Calculated properties

Compound	Symmetry	System	Method	Remark	Result	measured
A15 Ti3Ir	Pm-3n	+3.6% biaxial strain in the (001) plane	DFT-LDA	-	volume 15.1 Å³/atom	unstrained Ti3Ir (Pm-3n): volume 15.71 Å³/atom (diffraction)
intermetallic NiCu	P63/mmc, no. 194	(10-11)-oriented surface, Ni-terminated, with Cu beneath	r2SCAN meta-GGA	-	work function 4.68 eV	-
melt-quenched amorphous Si14B49N30O7 (2.915 g/cc)	-	-	r2SCAN with HSE06's shift	a learned potential made the glass; this method failed a lab check: refractive index	refractive index at 633 nm 2.795	-
tantalum oxide (Ta6O)	C2/m, no. 12	-	DFT (PBEsol)	-	softest optical mode frequency at q = 0 (negative if unstable) 94.39 1/cm	-
Ca2Pt4GeSb3	P-4m2, no. 115	-	r2SCAN meta-GGA	-	minimum Pt–Sb interatomic distance 2.59 Å; minimum Pt–Ge interatomic distance 2.60 Å; minimum Ca–Sb interatomic distance 3.42 Å	-
cubic ZnS(100) grown on tetragonal SrO2(001)	-	-	r2SCAN+rVV10	-	work of separation 0.45 J m⁻²; shortest nearest-neighbour distance across the interface 2.14 Å; potential step due to the interface dipole 1.42 eV	-
AgMg3(CO3)4	C2, no. 5	-	r2SCAN and HSE06	-	frequency ω of the strongest infrared-active mode 1401 1/cm; maximum IR mode intensity 4085 km/mol; IR intensity summed over all modes 16751 km/mol; highest polar LO phonon frequency 1585 1/cm	-
intermetallic Zr4Ru3Pd	Pmmm, no. 47	-	r2SCAN meta-GGA	-	plasma energy ħω_p 4.64 eV; root-mean-square Fermi velocity 4.82 ×10⁵ m/s; ρλ 11.8 ×10⁻¹⁶ Ω m²; smallest principal plasma frequency 4.06 eV; highest plasma frequency ωp in any direction 5.12 eV; resistivity scaling figure of merit ρλ for the best axis 9.82 ×10⁻¹⁶ Ω m²	-